With DFT (r2SCAN), we obtain for Yb2O2(CN2) in P-3m1, no. 164 (at 300 K) a frequency below which heat is carried (50%) of 72 cm-1 and a frequency below which heat is carried (90%) of 157 cm-1. With DFT (r2SCAN), we obtain for HfTaMo2 in P4/mmm, no. 123 an energy of formation of -0.1 eV per atom. With r²SCAN+rVV10, we obtain for Ba2GeS4 in P2_1/m, no. 11 a field gradient Vzz (Ge) of 1.57 ×10²¹ V/m², a field gradient's asymmetry (Ge) of 0.73, a quadrupole coupling size (Ge) of 7.46 MHz and a highest NQR line (Ge) of 1.19 MHz. Calculations on Na2Tl2B10O17 in C2/c, no. 15 with DFT (r2SCAN) yield a rms displacement along one axis at 0 K (Na) of 0.069 Å, a rms displacement along one axis at 0 K (Tl) of 0.050 Å, a rms displacement along one axis at 0 K (B) of 0.055 Å and a rms displacement along one axis at 0 K (O) of 0.062 Å. With r²SCAN+rVV10, we obtain for F-43m CdS(100) on Cmcm SnSe(010) a work of separation of 0.47 J/m², a shortest distance across of 2.84 Å and an interface dipole of 0.48 eV. With HSE06+SOC, we obtain for electron transport in CuIn3P2Te2 in P-4m2, no. 115 a Seebeck coefficient at 300 K (doping 1e+18 per cm³) of -180 μV/K, a Seebeck coefficient at 300 K (doping 1e+19 per cm³) of -58 μV/K and a Seebeck coefficient at 300 K (doping 1e+20 per cm³) of -42 μV/K. With DFT (r2SCAN), we obtain for a neutral Zn vacancy in Ba3Zn5In2O11 in F-43m (site 16e at 0.42 0.42 0.42, Zn-rich) a unrelaxed formation energy of 6.07 eV and a change of net moment of 2 μB. With rVV10, we obtain for VIn3O4Cl4 in Fmm2 a lowest optical phonon at the zone centre (negative if imaginary) of 73.96 cm⁻¹. Calculations on hole transport in 6H-SiC with r²SCAN+SOC yield a Seebeck coefficient at 900 K (doping 1e+18 per cm³) of 737 μV/K, a Seebeck coefficient at 900 K (doping 1e+19 per cm³) of 538 μV/K, a Seebeck coefficient at 900 K (doping 1e+20 per cm³) of 341 μV/K and a Seebeck coefficient at 900 K (doping 1e+21 per cm³) of 159 μV/K. Calculations on Zn2MnO3 in Cc, no. 9 with r²SCAN+U yield a bulk modulus of 139 GPa. When GaP (P63mc) is measured, the band gap is 2.19 eV (nanostructure, film, 10 K, photoluminescence excitation). With GW (G0W0@r²SCAN), we obtain for wurtzite GaP in P6_3mc, no. 186 a calculated band gap of 2.3 eV. Calculations on Ni4Zn3Al in I4/mmm, no. 139 (on the lattice of Pt4Zn3Al) with DFT (PBEsol) yield a lowest optical phonon at the zone centre (negative if imaginary) of 101.7 cm⁻¹. With r²SCAN+rVV10, we obtain for AgTaO(SeO3)2 in Cmcm, no. 63 a calculated layer band gap of 2.68 eV and a calculated layer band gap with spin-orbit coupling of 2.55 eV. Calculations on ScPuF6 in Fm-3m, no. 225 with DFT (r2SCAN) yield an energy above hull of 98 meV/atom, a cohesive energy of 5.69 eV/atom, a density of 4.17 g/cm³ and a formation energy with spin-orbit coupling of -4.107 eV/atom. With r²SCAN+rVV10, we obtain for non-crystalline Ge0.09As0.19S0.72 (remark: a learned potential made the glass) a harmonic heat capacity (500 K) of 0.543 J/(g K) and a harmonic heat capacity (600 K) of 0.551 J/(g K). Calculations on ordered Mg0.5Hg0.5Se in P4/mmm, no. 123 with DFT (LDA) yield a volume of 21 Å³ per atom. Calculations on MgZnCoF6 in P-31c, no. 163 with r²SCAN+U yield a Curie temperature of 0.29 K, a mean field temperature of 0.36 K, a Curie Weiss temperature of 0.36 K, a magnon bandwidth of 0.084 meV, a spin wave stiffness of 0.29 meV Å² and an exchange stiffness of 0.00 pJ/m. With DFT (r2SCAN), we obtain for a neutral Te-on-Hg antisite (next to 4 S) in Cd3Hg2S4Te in Imm2 (30-atom cell) a mean outward shift of the defect site's first shell of neighbours of 0.170 Å and a largest shift of a host atom of 0.370 Å. With PBEsol+SOC, we obtain for W2CoIr3 in R-3m (on the lattice of Nb2CoIr3) a net moment of 0.2 μB per atom. Calculations on AgCrF7 in Pnma, no. 62 with DFT (r2SCAN) yield a gap slope with pressure of -16.6 meV/GPa, a calculated gap slope with log volume of 0.38 eV, a calculated least direct gap slope with log volume of 0.62 eV, a log moment slope with log volume of -0.38 and a hydrostatic bulk modulus of 22.7 GPa. Calculations on LaInO3 in P6_3/mmc, no. 194 (-2.4% biaxial strain in the (0001) plane) with DFT (PBEsol) yield an energy relative to the unstrained cell of 11.94 meV/atom and a mean in-plane stress, positive in tension of -5.194 GPa. Calculations on USi3 in Pm-3m, no. 221 with r²SCAN-L yield a net moment of 0.0 μB per atom. With DFT (r2SCAN), we obtain for KGeTaS5 in P-1 a nearest neighbours (Ge–S) of 2.19 Å, a nearest neighbours (Ta–S) of 2.30 Å and a nearest neighbours (K–S) of 3.30 Å. Calculations on Ti3Ru2 in P4/mmm, no. 123 with r²SCAN+D3(BJ)-ATM yield a density of states within about 0.2 eV of the Fermi level of 0.568 states/eV per atom. Calculations on AgAl5S8 in F-43m, no. 216 with DFT (r2SCAN) yield a volume of 19 Å³ per atom. With rev-vdW-DF2, we obtain for CuTaF6 in C2/m, no. 12 a mean electron mass of 3.35 electron masses. With r²SCAN+rVV10, we obtain for C12H18O4 in P-1, no. 2 a mean Bader charge (C) of 0.31 e, a mean Bader charge (H) of 0.06 e and a mean Bader charge (O) of -1.22 e. Calculations on LaMoO3 in Pnma with DFT (r2SCAN) yield a net moment of 0.0 μB per atom. Experimentally, unstrained V3Au (Pm-3m) has a volume of 15.57 Å³/atom (diffraction). Calculations on A15 V3Au in Pm-3n, no. 223 (-1.6% biaxial strain in the (110) plane) with hybrid DFT (HSE06) yield a volume of 14 Å³ per atom. Calculations on the 119Sn Mössbauer parameters of Cs3SnTe3 in C2/c, no. 15 with r²SCAN+rVV10 yield an isomer shift against CaSnO3 or SnO2 (Sn) of 1.88 mm/s, a quadrupole splitting (Sn) of 0.36 mm/s, a field gradient Vzz (Sn) of -4.14 ×10²¹ V/m² and a field gradient's asymmetry (Sn) of 0.55. With SOGGA, we obtain for LaInZnTeSe2 in Pm, no. 6 (remark: doubtful: it includes the strain energy of another functional's geometry) an energy of formation of -0.9 eV per atom. Calculations on LiCrBO3 in P-1 with r²SCAN+U shifted to the HSE06 gap yield a refractive index at long wavelengths of 1.74, an electronic permittivity of 3.04, a refractive index at 589 nm of 1.77, a birefringence at long wavelengths of 0.049, a birefringence at 589 nm of 0.054 and a Abbe number of 41.